DFT results

formula; space group; case; method; remark; result; measured
Si3Ge(112) (P-4m2) [diamond structure (110)]/HfSiO4(101) (I4_1/amd) stack; -; -; r²SCAN+rVV10; -; "work of separation per unit area 0.93 J/m²; smallest cross-interface atomic separation 1.73 angstrom; interfacial dipole 1.17 eV"; -
monoclinic Rb2Ag2ThSe4; C2/m, No. 12; -; r²SCAN+rVV10; -; "occupied Th 5f band centre relative to the VBM -1.45 eV; selenium 4p occupation number per atom 4.8; occupied Se 4p band centre relative to the VBM -2.30 eV"; -
tetragonal NaMgSbO4; I-4, No. 82; 20 GPa; r2SCAN meta-GGA; -; min. optical phonon freq. at Γ (imag. as negative) 166.8 cm⁻¹; -
BaCu5ZnP2; P4/mmm; -; r2SCAN meta-GGA; -; interband ε_2 averaged over 800–2500 nm 12; -
MoMn4SiC; Cmc21; -; r2SCAN meta-GGA; -; "average Mo Bader charge 0.35 e; average Mn Bader charge 0.44 e; average Si Bader charge -0.64 e; average C Bader charge -1.48 e"; -
monoclinic Sr3Cu2Ga4; C2/m, No. 12; (100) surface, terminated by Cu over Ga and, on the other side, terminated by Sr over Ga; r2SCAN meta-GGA; -; "mean E_surf 0.84 J/m²; mean direction-averaged surface stress (tensile positive) 0.0 N/m"; -
orthorhombic BiSbO3; Pnnm, No. 58; -; r²SCAN+rVV10; -; V/N 17.5 Å³/atom; -
tetragonal Zn2GeSiAs4; I-4, No. 82; calculated at 600 K; r2SCAN meta-GGA; -; "κ_L 8.8 W/m-K; lattice thermal conductivity κ_l in the absence of isotopic disorder 8.9 W/m-K; lattice thermal conductivity κ_L for 100 nm grains 4.4 W/m-K; lattice component of thermal diffusivity 4.8 mm²/s; C_V 1.84 MJ/(m³ K); anharmonic phonon linewidth as a percentage of phonon frequency (weighted by heat capacity) 1.4"; -
tetragonal Y4CoPd3; P4/mmm, No. 123; -; r2SCAN meta-GGA; -; "yttrium 4d occupation number per atom 2.1; band center ε_4d − E_F of occupied Y states -2.26 eV; cobalt 3d occupation number per atom 7.8; band center ε_3d − E_F of occupied Co states -1.94 eV; palladium 4d occupation number per atom 9.3; band center ε_4d − E_F of occupied Pd states -3.45 eV"; -
MgRuSn; Pmmm; -; PET-OMat-S (machine-learned potential); -; min. optical phonon freq. at Γ (imag. as negative) 132.7 cm⁻¹; -
monoclinic Cu2ZnSiTeSe3; Cm, No. 8; -; r2SCAN meta-GGA; -; "band gap pressure coefficient 55.4 meV/GPa; calculated band gap volume deformation potential -3.70 eV; calculated hydrostatic deformation potential of the lowest direct gap (dE/d ln V) -3.70 eV; hydrostatic bulk modulus 66.9 GPa"; -
rhombohedral RhAuBi6; R-3, No. 148; -; r²SCAN+rVV10; -; "unscreened Drude ħω_p 4.39 eV; smallest eigenvalue of the unscreened plasma frequency tensor 3.68 eV; first (lowest) plasmon energy 14.36 eV; localized surface plasmon resonance quality factor −ε_1/ε_2 at 633 nm 0.64; opaque-surface solar absorptance α_sol 28 %; visible light transmittance of a 10 nm film 18 %"; -
triclinic C18H14N4O2; P-1, No. 2; -; r²SCAN+rVV10; -; "elastic tensor component C45 -2.3 GPa; elastic tensor component C46 -0.5 GPa; elastic tensor component C56 -0.3 GPa"; -
monoclinic InGaN2; Pm, No. 6; lead atom occupying an indium lattice site (site 2 of 3), on 1 of 6 sublattice sites; HSE06 hybrid DFT; -; "calculated largest spacing between adjacent energy levels near the Fermi level 0.618 eV; calculated energy gap between occupied and unoccupied states 0.000 eV"; In0.5Ga0.5N (alloy, wurtzite, P63mc): band gap = 1.75 eV (film, 295 K, optical absorption)
orthorhombic Sb2Se3; Pnma, No. 62; -; r²SCAN+rVV10; -; "ω_max 231 cm⁻¹; centroid of the phonon DOS 116 cm⁻¹; Debye temperature θ_D from the average phonon frequency 222 K; largest frequency gap in the phonon band structure 0 cm⁻¹; energy of zero-point lattice vibrations 21.5 meV per atom; gravimetric heat capacity at constant volume (298 K) 0.252 J g⁻¹ K⁻¹"; Debye temperature = 177.1 K (calorimetric, PPMS relaxation calorimetry)
monoclinic Sr5CaO6; C2/m, No. 12; -; r²SCAN+D3(BJ)-ATM; without LO-TO splitting; ω_max(Γ) 448 cm⁻¹; -
rhombohedral SbAs2P; R3m, No. 160; -; r²SCAN+rVV10; -; Fermi-level DOS including spin-orbit effects 0.09 per eV per atom; -
rhombohedral Ba3Bi3TaO12; R-3m, No. 166; -; r2SCAN meta-GGA; -; "ρ 7.69 g cm⁻³; formation energy ΔE_cp relative to the most competing phases 64 meV per atom; E_coh 5.02 eV atom⁻¹; total density of states (TDOS) at E_F 0.16 per eV per atom"; -
tetragonal Rh2PdPt; P4mm, No. 99; -; r2SCAN meta-GGA; -; "reflectance at 450 nm 76 %; reflectance at 550 nm 79 %; reflectance at 633 nm 80 %; reflectance at 650 nm 80 %"; -
hexagonal DyCuSn; P6_3/mmc, No. 194; -; HSE06 hybrid DFT; -; "Seebeck coefficient at zero doping and 300 K with 1/τ(E) ∝ DOS(E) 6 μV/K; Seebeck coefficient at zero doping and 600 K with 1/τ(E) ∝ DOS(E) 9 μV/K; Seebeck coefficient at zero doping and 900 K with 1/τ(E) ∝ DOS(E) 11 μV/K"; -
rhombohedral Ra2AsI; R-3m, No. 166; uniaxial strain ε = -3% along [11-20]; r2SCAN meta-GGA; -; V/N 45.6 Å³/atom; -
orthorhombic Sn(SCN)F; Pnma, No. 62; -; r²SCAN+rVV10 and r²SCAN; -; "dominant Raman mode frequency 119 cm⁻¹; strongest Raman peak area as % of total spectral area 20; scattering efficiency per unit path length and solid angle of the strongest Raman peak 750 ×10⁻⁹ per cm per sr; Raman scattering efficiency dS/dΩ summed over all modes 3800 ×10⁻⁹ per cm per sr; average electronic permittivity ε_el 4.02"; -
monoclinic ThTi2O6; C2/c, No. 15; -; r2SCAN meta-GGA; -; "average self-force constant of Th 232 N/m; average self-force constant of Ti 353 N/m; average self-force constant of O 197 N/m"; -
tetragonal SrCrNiAs2; I-4m2, No. 119; -; r2SCAN meta-GGA; -; "elastic tensor component C11 139 GPa; elastic tensor component C12 35.2 GPa; elastic tensor component C13 45.2 GPa; elastic tensor component C33 90.2 GPa; elastic tensor component C44 28.3 GPa; elastic tensor component C66 50.3 GPa"; -
monoclinic C7H8FNO2S; P2_1/c, No. 14; -; r²SCAN+rVV10; -; "effective hole mass 7° away from the [10−1] direction 6.3 m₀; hole effective mass at 21° from the c* axis 8.0 m₀; m_h* along b 17 m₀"; -
cubic ScMgCo4; F-43m, No. 216; -; r²SCAN + SOC; -; "local orbital moment on Sc for spin quantisation along the a axis -0.012 μB; local orbital moment on Co for spin quantisation along the a axis 0.081 μB"; -
rhombohedral Pt4B; R-3m, No. 166; neutral vacancy on the platinum sublattice, Wyckoff position 6c at (0, 0, 0.09), Pt-rich limit; r2SCAN meta-GGA; -; "E_f (unrelaxed) 0.94 eV; variation of the total magnetic moment 0.0 μB"; -
triclinic AgZn3GaS5; P1, No. 1; silicon atom occupying a gallium lattice site, 1a site (0.51, 0.73, 0.2), most favorable growth conditions for the defect; r²SCAN with HSE06 band edges; -; "formation energy (charge +1, Fermi level at VBM) -0.96 eV; formation energy (charge -1, Fermi level at VBM) 4.58 eV"; -
tetragonal Sr2MgCrO6; I4/m, No. 87; -; DFT (PBEsol); doubtful; min. optical phonon freq. at Γ (imag. as negative) 43.64 cm⁻¹; -
dehydroxylated pyrophyllite (Al2Si4O11); -; -; HSE06 hybrid DFT; -; calculated bandgap 6.12 eV; -
monoclinic CaLaMgTaO6; Pc, No. 7; -; r2SCAN meta-GGA; -; "electron m* (∥ b) 1.9 m₀; electron mass 16° off the c-axis 2.4 m₀; electron eff. mass (16° off the (100) normal) 5.1 m₀"; -
orthorhombic InS; Pnnm, No. 58; valence-band holes; PBEsol on HSE06 bands; The mobility isn't shown to be converged with the carriers' mesh of wavevectors; "drift mobility at 300 K 72 cm²/(V s); density-of-states-weighted mobility at 300 K 76 cm²/(V s); diffusion constant at 300 K 1.9 cm²/s; momentum relaxation time at 300 K 24 fs; conductivity effective mass m*_c at T = 300 K 0.59 m₀; multivalley density of states effective mass (300 K) 1.0 m₀"; -